We ran r2SCAN meta-GGA on GeO2 (Ama2) and found that its energy above hull is 80 meV/atom, its cohesive energy is 4.92 eV/atom and its density is 3.56 g/cm³. Measurements on GeO2 (amorphous) find a density of 3.63 g/cm³ (290 K). Measurements on GeO2 (tetragonal, P42/mnm) find a cohesive energy of 4.9919 eV per atom (0 K). We ran MACE-MPA-0 (machine-learned potential) on Fe2Co2Pd3 (R3m) (remark: without LO-TO splitting) and found that its highest zone-center phonon is 248 cm-1. We ran r2SCAN meta-GGA on orthorhombic GdTiO3 and found that its bulk modulus is 193 GPa. When FeCoP2 (P21/m) is calculated with r2SCAN meta-GGA, the plasma frequency is 3.17 eV, the rms Fermi velocity is 4.35 ×10⁵ m/s, the resistivity times mean free path is 21.8 ×10⁻¹⁶ Ω m², the lowest plasma frequency is 2.47 eV, the highest plasma frequency is 3.99 eV and the resistivity times mean free path along best axis is 12.4 ×10⁻¹⁶ Ω m². We ran r2SCAN+rVV10 on the (103) surface of CuInGa4Se8 (P-42m) (ending in Se over Se and Ga) and found that its outer atoms move out from slab middle (Se) is 0.08 Å. We ran Boltzmann equation in the hybrid HSE06, with Ca's mass set to 7 on Li4Ca3Si2N6 (C2/m) (temperature: 300, mass of: Ca, mass: 7.0) and found that its mean lattice thermal conductivity at 300 K by the Boltzmann equation in HSE06, with one element's mass changed is 6.89 W/(m K), its lattice thermal conductivity in its best direction at 300 K by the Boltzmann equation in HSE06, with one element's mass changed is 7.29 W/(m K), its lattice thermal conductivity in its worst direction at 300 K by the Boltzmann equation in HSE06, with one element's mass changed is 6.57 W/(m K), its ratio of the best direction's lattice thermal conductivity to the worst's at 300 K by the Boltzmann equation in HSE06, with one element's mass changed is 1.11, its mean lattice thermal conductivity with one isotope of each element at 300 K by the Boltzmann equation in HSE06, with one element's mass changed is 6.95 W/(m K) and its mean width of the phonons, as a share of their frequency, at 300 K by the Boltzmann equation in HSE06, with one element's mass changed is 2.12 %. When MgPd3As (C2/m) is calculated with r2SCAN meta-GGA, the shear modulus is 40.0 GPa, the Young's modulus is 108 GPa, the Poisson ratio is 0.35, the density is 8.90 g/cm³, the hydrostatic bulk modulus is 123 GPa and the universal anisotropy index is 0.88. When N on O's site in BiAsO4 (P21/c) (site 4e at 0.36 0.6 0.03) is calculated with r2SCAN with HSE06 band edges, the unpaired electrons (charge +1) is 2, the unpaired electrons (charge 0) is 1 and the unpaired electrons (charge -1) is 0.00. When MgPt7Ge2Bi2 (I4/mmm) is calculated with r2SCAN meta-GGA, the electrons per atom (filled shells, Pt 5d) is 9.1, the band centre from the Fermi level (filled shells, Pt 5d) is -3.20 eV, the electrons per atom (filled shells, Ge 4s) is 1.5, the band centre from the Fermi level (filled shells, Ge 4s) is -8.66 eV, the electrons per atom (filled shells, Ge 4p) is 2.6 and the band centre from the Fermi level (filled shells, Ge 4p) is -3.60 eV. We ran r2SCAN meta-GGA on Mg2Ag8Sn (C2/m) and found that its field gradient Vzz (Mg) is 0.26 ×10²¹ V/m², its field gradient's asymmetry (Mg) is 0.53, its quadrupole coupling size (Mg) is 1.27 MHz and its highest NQR line (Mg) is 0.362 MHz. We ran r2SCAN meta-GGA on La3Mg3Pt2In (P-62m) and found that its resistivity times mean free path along worst axis is 39.0 ×10⁻¹⁶ Ω m². When AgAsS2O8 (R-3) is calculated with r2SCAN + SOC, the r2SCAN gap with the coupling is 3.80 eV. When AgGaAl4S8 (P-42m) is calculated with r2SCAN meta-GGA, the highest phonon frequency is 517 cm-1, the mean phonon frequency is 261 cm-1, the Debye temperature of the mean phonon frequency is 500 K, the widest phonon gap is 10 cm-1, the zero point energy is 48.5 meV/atom and the isochoric specific heat at 298 K is 0.552 J/(g K). When ScMn2Ni9 (P4/mmm) is calculated with r2SCAN meta-GGA, the quadrupole coupling size (Mn) is 2.96 MHz and the highest NQR line (Mn) is 0.888 MHz. When Ge3Si4C7 (R3m) is calculated with HSE12s+SOC, the computed smallest direct gap is 4.310 eV and the hole mass (harmonic mean over directions) is 0.544 m_e. We ran DFT (PBEsol) on bilayer nickelate La3Ni2O6 and found that its volume is 13 Å³/atom. In the lab, it shows a volume of 13.83 Å³/atom (298 K, diffraction).